Computed values

Al$_{5}$Co$_{6}$Ti in Cmmm was studied in EAM (force field) (remark: without LO-TO splitting), where its top optical phonon equals 328 cm-1. GaCo$_{3}$Mn$_{2}$S$_{8}$ in R$\bar{3}$m was studied in GGA-PBEsol (remark: not the ground state; without LO-TO splitting), where its top optical phonon equals 367 cm-1. GaZnCuSe$_{3}$ in Cm was studied in r²SCAN (remark: without LO-TO splitting), where its top optical phonon equals 263 cm-1. CdO in Fm-3m was studied in LDA (remark: without LO-TO splitting), where its top optical phonon equals 269 cm-1. When CdO (Fm-3m) is measured, the highest zone-centre phonon is 262 cm⁻¹ (rocksalt, infrared measurements). Within MACE-MPA-0 (machine-learned potential), BaCo2Si in P63/mmc (remark: without LO-TO splitting) is found to have a top optical phonon of 367 cm-1. Within MACE-MPA-0 (machine-learned potential), AlTlO$_{2}$ in Ima2 (remark: without LO-TO splitting) is found to have a top optical phonon of 802 cm-1. Within HISS, YTaGe in P4/nmm (remark: without LO-TO splitting) is found to have a top optical phonon of 219 cm-1. SnGeSi in P3m1 (+2% biaxial strain in the (0001) plane) was studied in GGA-PBEsol (remark: without LO-TO splitting), where its top optical phonon equals 438 cm-1. Mn$_{3}$YSr$_{2}$O$_{8}$ in P4/mmm was studied in r2SCAN+U (remark: without LO-TO splitting), where its top optical phonon equals 568 cm-1. garnet-type W$_{2}$Nd$_{3}$Li$_{3}$O$_{12}$ was studied in r²SCAN (remark: without LO-TO splitting), where its top optical phonon equals 811 cm-1. As$_{3}$BN$_{4}$ in P$\bar{4}$3m (on the lattice of In3BN4) was studied in SOGGA (remark: without LO-TO splitting), where its top optical phonon equals 708 cm-1. ordered NaIn$_{0.5}$Ga$_{0.5}$Se$_{2}$ in I$\bar{4}$ (at 1.5 GPa) was studied in PBE0-1/3 (remark: without LO-TO splitting), where its top optical phonon equals 268 cm-1. Within PET-MAD-S 1.6 (machine-learned potential), InMg$_{3}$Ni$_{2}$Rh$_{2}$ in Fmmm (+1.5% biaxial strain in the (100) plane) (remark: without LO-TO splitting) is found to have a top optical phonon of 319 cm-1. AlGaTaTi in Pmmm was studied in GGA-PBEsol (remark: without LO-TO splitting), where its top optical phonon equals 332 cm-1. Zn5GaSn in P4/mmm was studied in PET-OMAD-S (machine-learned potential) (remark: without LO-TO splitting), where its top optical phonon equals 194 cm-1. Within r²SCAN, SnCoO$_{2}$ in P6$_{3}$/mmc (on the lattice of CrSnO2) (remark: without LO-TO splitting) is found to have a top optical phonon of 532 cm-1.